- orthorhombic strontium sulfate (Pnma): r2SCAN meta-GGA field gradient Vzz (Sr) 2.38 ×10²¹ V/m², field gradient's asymmetry (Sr) 0.08, quadrupole coupling size (Sr) 17.5 MHz, highest NQR line (Sr) 2.92 MHz, field gradient Vzz (S) 1.53 ×10²¹ V/m², field gradient's asymmetry (S) 0.96 [observed: field gradient asymmetry = 0.7 (for Sr, by solid-state NMR, on a powder), quadrupole coupling = 28.3 MHz (for Sr, for ⁸⁷Sr, by solid-state NMR, on a powder), field gradient asymmetry = 0.84 (for S, give or take 0.1, by solid-state NMR)]
- orthorhombic PdAu₆In (Amm2): r2SCAN meta-GGA field gradient Vzz (Pd) 4.20 ×10²¹ V/m², quadrupole coupling size (Pd) 67.1 MHz, highest NQR line (Pd) 20.1 MHz, field gradient Vzz (In) -4.02 ×10²¹ V/m², field gradient's asymmetry (In) 0.24
- monoclinic Ag₃MnBr₆Cl₂ (C2/m): r2SCAN+U+rVV10 field gradient Vzz (Mn) -1.00 ×10²¹ V/m², field gradient's asymmetry (Mn) 0.50, quadrupole coupling size (Mn) 7.99 MHz, highest NQR line (Mn) 2.30 MHz, field gradient Vzz (Cl) 19.6 ×10²¹ V/m², field gradient's asymmetry (Cl) 0.46
- monoclinic MgZr₂F₁₀ (C2/c): r2SCAN meta-GGA field gradient Vzz (Mg) -1.63 ×10²¹ V/m², field gradient's asymmetry (Mg) 0.28, quadrupole coupling size (Mg) 7.84 MHz, highest NQR line (Mg) 2.32 MHz, field gradient Vzz (Zr) -5.41 ×10²¹ V/m², field gradient's asymmetry (Zr) 0.80
- Ca2GaSbSe5 (Cmc21): r2SCAN+rVV10 field gradient Vzz (Ga) -3.18 ×10²¹ V/m², field gradient's asymmetry (Ga) 0.46, quadrupole coupling size (Ga) 13.2 MHz, highest NQR line (Ga) 6.80 MHz, field gradient Vzz (Sb) -7.36 ×10²¹ V/m², field gradient's asymmetry (Sb) 0.27
- hexagonal Ca₂RuSn₃ (P6₃/mmc): r2SCAN meta-GGA field gradient Vzz (Ca) 0.79 ×10²¹ V/m², field gradient's asymmetry (Ca) 0.00, quadrupole coupling size (Ca) 0.778 MHz, highest NQR line (Ca) 0.167 MHz, field gradient Vzz (Ru) 3.60 ×10²¹ V/m², field gradient's asymmetry (Ru) 0.00
- Sr2NBr (P63/mmc): r2SCAN+rVV10 field gradient Vzz (Sr) 2.99 ×10²¹ V/m², field gradient's asymmetry (Sr) 0.00, quadrupole coupling size (Sr) 22.0 MHz, highest NQR line (Sr) 3.67 MHz, field gradient Vzz (N) 1.14 ×10²¹ V/m², field gradient's asymmetry (N) 0.00
- hexagonal ordered Ta₀.₅Nb₀.₅Te₂ (P6̄m2): r2SCAN+rVV10 field gradient Vzz (Ta) -20.5 ×10²¹ V/m², field gradient's asymmetry (Ta) 0.00, quadrupole coupling size (Ta) 1572 MHz, highest NQR line (Ta) 337 MHz, field gradient Vzz (Nb) -8.11 ×10²¹ V/m², field gradient's asymmetry (Nb) 0.00